Computed values

When a neutral vacant Se site (Va_Se) (site 2 of 4) in a sheet of Hf2TiSe4Te2 (27-atom host supercell) is calculated with r²SCAN (remark: doubtful), the work function is 4.82 eV.
When CaMnNiAs2 (I-4m2) is calculated with r²SCAN, the absorption of a small sphere in water (400 to 700 nm) is 18 μm²/μm³ and the absorption of a small sphere in water (700 to 1350 nm) is 8.4 μm²/μm³.
When CsYZnTe3 (Cmcm) is calculated with r2SCAN+rVV10 shifted to the HSE06 gap, the refractive index at long wavelengths is 2.52, the electronic permittivity is 6.35, the refractive index at 589 nm is 2.79, the birefringence at long wavelengths is 0.165, the birefringence at 589 nm is 0.294 and the onset of direct absorption at 1 per μm is 2.29 eV.
We ran LMBJ on K2CdSiSe4 (I-42m) and found that its electron effective mass is 0.37 m_e.
When BaLuAgTeS2 (P21/m) is calculated with r2SCAN+rVV10, the mean Bader basin volume (Ag) is 19.8 Å³, the mean Bader basin volume (Ba) is 26.2 Å³, the mean Bader basin volume (Lu) is 14.2 Å³, the mean Bader basin volume (Te) is 37.3 Å³ and the mean Bader basin volume (S) is 29.0 Å³.
When La2Zr2O7 (Fd-3m) is calculated with r²SCAN, the formation energy is -3.81 eV/atom. When it is measured, the formation enthalpy is -4102 kJ/mol (powder, 298 K, high-temperature oxide melt drop solution calorimetry).
When HgP2 (P6_3/mmc) is calculated with r2SCAN+rVV10 shifted to the HSE06 gap, the onset of direct absorption at 10 per μm is 1.03 eV and the direct absorption at 589 nm is 42 per μm.
When N on O's site in amorphous LaAlO3 is calculated with HSE06 (remark: this method failed its lab check; a learned potential made the glass), the standard deviation over sites of the transition level above valence band (+1/0) is 0.56 eV, the standard deviation over sites of the transition level above valence band (0/-1) is 0.17 eV and the standard deviation over sites of the transition level above valence band (+1/-1) is 0.25 eV.
We ran r²SCAN on C14H7N3O6 (P2/c) and found that its r2SCAN gap without the coupling is 2.36 eV.
When Y3Zr3CuTe2 (P-62m) is calculated with r²SCAN, the site moments (Zr) is 0.08 μB and the site moments (Cu) is 0.08 μB.
We ran optB88-vdW on HgCl2 (P3m1) and found that its formation energy is -0.73 eV/atom. When HgCl2 (orthorhombic, Pnma) is measured, the formation enthalpy is -224.3 kJ/mol.
We ran r²SCAN on Mg2TiPd9 (P4/mmm) and found that its width of hyperbolic range is 0.00 eV and its mean interband ε2 from 800 to 2500 nm is 33.
When Ba2BiBr (R-3m) (on the lattice of Ba2BiI) is calculated with PBEsol, the elastic constant C33 is 19.34 GPa, the elastic constant C44 is 8.47 GPa, the Poisson's ratio (Hill average) is 0.249, the longitudinal speed of sound in a polycrystal is 2.280 km/s, the transverse speed of sound in a polycrystal is 1.319 km/s and the elastic Debye temperature is 122.8 K.
When Nd2MgO4 (Pnma) is calculated with r²SCAN, the static dielectric constant is 20.2.
When non-crystalline Al0.68Ba0.32O1.34 is calculated with r2SCAN+rVV10 (remark: a learned potential made the glass; this method failed its lab check; its conductivities tend to be low), the Allen-Feldman thermal conductivity (600 K) is 0.839 W/(m K).
When La4Al3O10 (I4/mmm) is calculated with r²SCAN, the states at the Fermi level per eV per atom of its element (La 5d) is 0.36, the states at the Fermi level per eV per atom of its element (La 4f) is 0.17, the states at the Fermi level per eV per atom of its element (Al 3p) is 0.001 and the states at the Fermi level per eV per atom of its element (O 2p) is 0.022.
We ran HSE06 on La3PuO4Cl4 (Pmm2) and found that its calculated band gap is 3.21 eV.
We ran HSE06 + SOC on conduction electrons in monoclinic RuP4 and found that its highest power factor over relaxation time (300 K) is 30 ×10¹⁰ W/(m K² s), its highest power factor over relaxation time (600 K) is 63 ×10¹⁰ W/(m K² s) and its highest power factor over relaxation time (900 K) is 84 ×10¹⁰ W/(m K² s).
When Ag5Sn (R32) is calculated with SCAN, the density of states within about 0.2 eV of the Fermi level is 0.272 states/eV per atom.
When HgxMg1−xTe (x = 0.25)/cadmium telluride, coherently strained to (001)-oriented CdTe is calculated with HSE06 + SOC, the electron barrier from the first layer into the second is -0.215 eV, the hole barrier from the first layer into the second is -0.317 eV, the calculated first layer's gap is 1.799 eV and the calculated second layer's gap is 1.266 eV.
When MgZnInSn (P3m1) is calculated with HSE06, the density of states within about 0.2 eV of the Fermi level is 0.359 states/eV per atom and the mean Fermi velocity is 8.997 10⁵ m/s.
We ran r²SCAN on MgAl3 (P6_3/mmc) and found that its unscreened plasma energy of free electrons is 8.77 eV, its least unscreened plasma energy over polarisations is 8.48 eV, its lowest plasmon is 14.71 eV, its plasmonic quality −ε1/ε2 at 633 nm is 2.1, its sunlight absorbed by an opaque piece is 11 % and its daylight through a 10 nm film is 9 %.
We ran BLYP on w-BN (P6_3mc) (uniaxial strain ε = +1.2% along [1-100]) and found that its energy relative to the unstrained cell is 2.485 meV/atom and its uniaxial stress, positive in tension is 10.48 GPa.
We ran r2SCAN+rVV10 on a (114)-oriented surface of CuGa3As2Te2 (P-4m2) and found that its surface energy is 0.64 J/m2.